First-principles data

- triclinic MoSbO5 (#1): r²SCAN+rVV10 formation energy from the elements -1.83 eV per atom
- tetragonal TlAc2CoO6 (#99): DFT-HSE06 maximum absolute local magnetic moment on Co (atomic-sphere integration) 2.88 μB, maximum absolute local magnetic moment on O (atomic-sphere integration) 0.31 μB
- L12 Ni3Fe, -1% uniaxial deformation along [110]: SevenNet-0 (machine-learned potential) volume 11.0 Å3/atom; vs expt.: unstrained Ni3Fe (Pm-3m): volume = 11.14 Å³/atom (diffraction)
- trigonal KNpSnCl6 (#163): r²SCAN+U ΔE_hull 61 meV/atom, density ρ 3.31 g/cc
- hexagonal MnSb (10-10)/cubic FeNi3 (110): r²SCAN+rVV10 work of separation W_sep 2.41 J m-2, shortest distance across the interface 2.35 Å, contact potential difference Φ(MnSb) − Φ(FeNi3) 0.26 eV
- brannerite-type CuV2O6 (C2/m): DFT-HSE06 computed E_g^dir 3.35 eV
- hexagonal Fe2O3 (#194): r²SCAN+U saturation magnetisation μ_0M_s 0.00 T, ferromagnetic stabilization energy relative to the lowest competing magnetic order -203.3 meV per magnetic atom; vs expt.: Fe2O3 (maghemite): saturation magnetisation = 0.54 T
- trigonal MgLaAgP2 (#156), fixed MgLaAuP2 cell: PET-OMAD-S (machine-learned potential) lowest optical phonon frequency at Γ (imaginary shown as negative) 94.75 cm-1
- orthorhombic Nb6WIr (#38): DFT-r2SCAN resistivity–mean free path product along the worst axis 12.3 ×10⁻¹⁶ Ω m²
- tetragonal Ba2PdO4 (#139): DFT-r2SCAN average partial charge on barium by Bader partitioning 1.56 e, average partial charge on palladium by Bader partitioning 1.42 e, average partial charge on oxygen by Bader partitioning -1.13 e
- tetragonal W2RhAg (#123): PET-MAD-S 1.6 (machine-learned potential) single-crystal elastic constant C44 113.9 GPa, maximum zone-centre phonon frequency ω_max of the modelled cell 224.5 cm-1, Voigt-Reuss-Hill Poisson ratio ν_VRH 0.361
- hexagonal HfPt2Zn3 (#191): DFT-r2SCAN unscreened free-carrier plasma energy ħω_p 5.10 eV, minimum unscreened plasma energy over polarizations 3.76 eV, lowest bulk plasmon energy 12.59 eV, plasmonic figure of merit −ε′/ε″ at 633 nm 0.48, opaque-surface solar absorptance α_sol 39 %, T_lum (film thickness 10 nm) 32 %
- trigonal Ba6Ca2Ru3TaO18 (#156): DFT-r2SCAN main component V_zz of the EFG tensor at Ta 6.38 ×10²¹ V/m², EFG asymmetry parameter η at the Ta site 0.02, Ta NQCC (absolute value) 489 MHz, highest-frequency Ta NQR line 105 MHz
- Li2HgGeS2Se2 (Fmm2), -1% biaxial strain in the (001) plane: DFT-HSE06 volume 22.7 Å3/atom
- In2Ga3As3Bi2 (R3m): DFT-PBEsol lowest optical phonon frequency at Γ (imaginary shown as negative) 20.26 cm-1
- triclinic Tl2RuBr2F4 (#2): r²SCAN shifted to the HSE06 gap computed excess of the optical onset over the energy gap 0.05 eV, absorption threshold for vertical transitions at α = 10 μm⁻¹ 1.77 eV, direct optical absorption coefficient α at λ = 589 nm 0.034 per μm, ideal solar cell efficiency for a 0.5 μm thick absorber with direct absorption only 21.0 %
- monoclinic Ca3ZnGa3 (#12): DFT-r2SCAN main component V_zz of the EFG tensor at Zn 4.05 ×10²¹ V/m², EFG asymmetry parameter η at the Zn site 0.20, Zn NQCC (absolute value) 11.9 MHz, highest-frequency Zn NQR line 3.55 MHz
- tetragonal Pt3CuAl2 (#123): optB86b-vdW N(E) within ~0.2 eV of E_F 0.296 states/eV per atom
- Co4Ti3Fe (Im-3m): DFT-PBEsol lowest optical phonon frequency at Γ (imaginary shown as negative) 63.70 cm-1
- cubic Li6ZnF8 (#225): DFT-r2SCAN formation energy from the elements -3.02 eV per atom
- monoclinic MgRhF5 (#15): DFT-r2SCAN energy spacing of the two uppermost valence bands 0.02 eV
- Mn2FeGe (P4/mmm): DFT-r2SCAN resistivity–mean free path product along the worst axis 20.6 ×10⁻¹⁶ Ω m²
- monoclinic In5AlP3Sb3 (#8), substitutional tin impurity at the antimony site (SnSb) (next to 4 In), 1/9 substitution: PET-OMat-S (machine-learned potential) substitutional energy 0.75 eV
- tetragonal Zn4GaAl4 (#139): DFT-r2SCAN bare plasma frequency ω_pl 10.64 eV, root mean square (RMS) electron velocity on the Fermi surface 14.1 ×10⁵ m/s, product of electrical resistivity ρ and carrier mean free path λ 6.61 ×10⁻¹⁶ Ω m², ħω_p,min 10.41 eV, max. plasma freq. 11.10 eV, ρλ product along the best axis 5.96 ×10⁻¹⁶ Ω m²